Computed values

Task: estimate the DFT (PBEsol) result for wurtzite ZnTe (at 3 GPa).
Answer: bulk modulus 63 GPa
Measurements on ZnTe (cubic ZnS type, F-43m) at ambient pressure find a bulk modulus of 51 GPa (mean cation polyhedral modulus, equals crystal's by symmetry).

Task: estimate the DFT-LDA result for LiH in #225 (at 10 GPa).
Answer: bulk modulus 72 GPa
In experiments on LiH (Fm-3m) at ambient pressure, the bulk modulus is 33.1 GPa (0 K, adiabatic, 7Li isotope).

Task: estimate the DFT (PBEsol) result for NbRuPtCu in #99.
Answer: bulk modulus 245 GPa

Task: estimate the DFT (PBE) result for TmMgZn in #189.
Answer: bulk modulus 57 GPa

Q: What does DFT (PBEsol) give for Sc3AlN4 in I4/mmm (-1% biaxial strain in the (001) plane)?
A: The bulk modulus is 232 GPa.

Task: estimate the r2SCAN meta-GGA result for α-Gd2S3.
Answer: bulk modulus 80 GPa

Q: What does PET-OMAD-S (machine-learned potential) give for NbAs in #187?
A: The bulk modulus is 152 GPa.
Measurements on NbAs (tetragonal, I41md) find a bulk modulus of 179.6 GPa (powder, 300 K, high-pressure XRD).

Task: estimate the r2SCAN+rVV10 result for RuSe2 in #205.
Answer: bulk modulus 155 GPa

Q: What does r2SCAN meta-GGA give for SrLa4Ti4O15 in #165?
A: The bulk modulus is 170 GPa.

Q: What does DFT (PBEsol) give for InAlP2 in #156?
A: The bulk modulus is 76 GPa.

Q: What does DFT (PBEsol) give for ZnSiN2 in #156 (-2% biaxial strain in the (0001) plane)?
A: The bulk modulus is 208 GPa.

Task: estimate the PET-OMAD-S (machine-learned potential) result for gamma-MoC in #187.
Answer: bulk modulus 324 GPa